Calculated properties

Within DFT (r2SCAN), Ag2AuIn4Sn2 (I4/mmm, No. 139) is found to have a volume of 24 Å³/atom.
Lu6WO12 (R-3, No. 148) was studied in DFT (r2SCAN), where its magnetic moment equals 0.0 μB/atom.
hexagonal titanium diboride was studied in PET-OMAD-S (machine-learned potential), where its volume equals 8 Å³/atom. Experiment gives it a volume of 8.59 Å³/atom (diffraction).
Within DFT (r2SCAN), ZnAuPS4 (I-4, No. 82) is found to have a density of 4.61 g/cm³, an energy above competing phases of 64 meV/atom and a cohesive energy of 3.24 eV/atom.
Within PBEsol with the coupling to phonons, Li2RhGa (F-43m, No. 216) is found to have a Sommerfeld coefficient γ of 3.89 mJ/(mol K²).
Within hybrid DFT (HSE06), KBeNbO4 (P6_3, No. 173) is found to have a theoretical band gap of 6.1 eV.
Within PBE0, GaAl2P2As (P3m1, No. 156) (+2% equibiaxial strain in (0001)) is found to have a theoretical smallest direct gap of 2.715 eV.
Ba2Cd(CN)6 (P-3m1, No. 164) was studied in DFT (r2SCAN), where its magnetic moment equals 0.0 μB/atom.